Simulation summary

Calculations on NaBeSb (P63/mmc) (temp. 300 K) with r2SCAN meta-GGA yield a frequency below which phonons contribute 50% of κ_L in 100 nm grains of 87 cm⁻¹ and a frequency below which phonons contribute 90% of κ_L in 100 nm grains of 251 cm⁻¹. Calculations on HfZr5C (Cm) with DFT (PBEsol) yield a mean atomic volume of 20.3 A^3/atom. With r2SCAN meta-GGA, we obtain for wurtzite BeTe (P63mc) a shear modulus of elasticity of 42.4 GPa, a Young's modulus of 103 GPa, a ν of 0.21, a ρ of 5.01 g/cc, a K of 58.9 GPa and a universal elastic anisotropy (A_U) of 0.18. Measurements on BeTe (F-43m) find a density of 5.09 g/cm³. Measurements on BeTe (zinc blende (B3), F-43m) find a bulk modulus of 66.8 GPa (powder, 300 K). Calculations on hexagonal VB2 with r2SCAN meta-GGA yield a rigidity modulus μ of the isotropic aggregate of 256 GPa, an effective isotropic Young modulus Y of 597 GPa, an isotropic Poisson ratio ν of 0.164, an elastic tensor component C11 of 719 GPa, an elastic tensor component C12 of 123 GPa and an elastic tensor component C13 of 125 GPa. Experimentally, it has a Young's modulus of 510 GPa. Calculations on R32 Ni3S2(01-12) on P21/m MoTe2(001) with r²SCAN+rVV10 yield a work of interfacial separation of 0.86 J/m^2, a closest atomic contact across the interface of 2.45 angstrom and a contact potential across the interface of 0.16 eV. With r²SCAN+rVV10 shifted to the HSE06 gap, we obtain for WMo2Te4Se2 (P3m1) a n_⊥c (λ = 589 nm) of 5.02 and a RI at 589 nm (along c) of 3.78. Calculations on Cs2SrCrCl6 (I4/mmm) with r²SCAN+U+rVV10 shifted to the HSE06 gap yield a threshold energy for direct absorption of 1 per micrometer of 3.25 eV, a calculated absorption edge offset above E_g of 0.18 eV, a threshold energy for direct absorption of 10 per micrometer of 6.35 eV, a direct optical absorption coefficient α at λ = 589 nm of 0.00 per μm and a limiting efficiency of a 0.5-micrometre-thick solar cell based on the direct absorption spectrum of 1.1 %. Calculations on Rb2MnSnBr6 (Fm-3m) with r²SCAN+U+rVV10 yield a formation energy of -1.41 eV/atom. With r2SCAN meta-GGA, we obtain for Co21Ga2B6 (Fm-3m) (temp. 300 K) a frequency below which phonons contribute 50% of κ_L in 100 nm grains of 71 cm⁻¹ and a frequency below which phonons contribute 90% of κ_L in 100 nm grains of 211 cm⁻¹. Calculations on hole carriers in SrAl2S4 (Fddd) with r²SCAN+SOC yield a highest power factor normalised by the relaxation time at 300 K of 12 ×10¹⁰ W/(m K² s), a highest power factor normalised by the relaxation time at 600 K of 17 ×10¹⁰ W/(m K² s) and a highest power factor normalised by the relaxation time at 900 K of 17 ×10¹⁰ W/(m K² s). Calculations on Sc4W2Si3C3 (C2/c) with r2SCAN meta-GGA yield a Fermi-level density of states of 0.30 per eV per atom. Calculations on a film of AlGaN2(100) [wurtzite (11-20)] on tantalum pentoxide (100) with r²SCAN+rVV10 with HSE06 band edges yield a valence-band edge of AlGaN2 above that of Ta2O5 of 1.06 eV and a conduction-band edge of AlGaN2 above that of Ta2O5 of 0.77 eV. With r2SCAN meta-GGA, we obtain for FeGa2 (Fddd) a ρ of 7.93 g/cc and a cohesive energy of 3.46 eV/atom. With r2SCAN meta-GGA, we obtain for SrPtIn2 (Cmcm) a ρλ figure of merit along the worst transport axis of 26.6 ×10⁻¹⁶ Ω m². With r²SCAN+rVV10, we obtain for NiZrTe2 (Cmce) a plasma energy ħω_p of 1.79 eV, an rms electron group velocity at E_F of 3.95 ×10⁵ m/s, a ρλ of 62.6 ×10⁻¹⁶ Ω m², a minimum plasma frequency of 1.14 eV, a maximum plasma energy ħω_p of 2.13 eV and a product of resistivity and electron mean free path along the most favourable axis of 46.0 ×10⁻¹⁶ Ω m². With r2SCAN meta-GGA, we obtain for Hf3Zr4TaN8 (R-3m) a ρλ figure of merit along the worst transport axis of 8.35 ×10⁻¹⁶ Ω m². With r²SCAN+rVV10, we obtain for Sr3Sc2HfAs6 (C2/m) a Sc-site V_zz of -0.12 ×10²¹ V/m², a η_Q(Sc) of 0.03, a Sc quadrupolar coupling magnitude of 0.650 MHz and a highest Sc NQR frequency of 0.139 MHz. With r2SCAN meta-GGA, we obtain for La3Rh2Ge4 (C2/m) an elastic stiffness C11 of 129 GPa, an elastic stiffness C12 of 69.6 GPa, an elastic stiffness C13 of 59.8 GPa, an elastic stiffness C22 of 140 GPa, an elastic stiffness C23 of 80.1 GPa and an elastic stiffness C33 of 123 GPa. With r²SCAN+rVV10 with HSE06 band edges, we obtain for Mg substituting for Cu (Mg_Cu) in YCuTe2 (P3m1) (at the defect's most favorable μ limit) a formation energy at the VBM for charge state +1 of 0.60 eV and a formation energy at the VBM for charge state 0 of 1.70 eV. Calculations on As2TeS2 (C2) with HSE06 hybrid DFT yield a calculated minimum direct band gap of 1.81 eV. Calculations on NbMn2Rh3 (Cmmm) with r2SCAN meta-GGA yield a Nb-site V_zz of -0.93 ×10²¹ V/m², a η_Q(Nb) of 0.53, a Nb quadrupolar coupling magnitude of 7.22 MHz and a highest Nb NQR frequency of 1.18 MHz. With HSE06 hybrid DFT, we obtain for LiInSb4 (Pnma) a calculated minimum direct band gap of 0.74 eV. Calculations on amorphous SiO2/largely crystalline HfO2 with an oxide layer of 75% Ti and 25% Te with r2SCAN meta-GGA (remark: a learned potential made the glass) yield a threshold voltage shift of -0.373 V, an added thickness of 2.773 angstrom and an energy difference ΔE per cation relative to the parent oxide crystal of 0.035 eV. Calculations on the (010) surface of AgFeV2O7 (P-1) (outermost layer O, subsurface AgFeO2, O and O, from the bulk band edges) with HSE06 hybrid DFT yield a surface IP of 7.10 eV.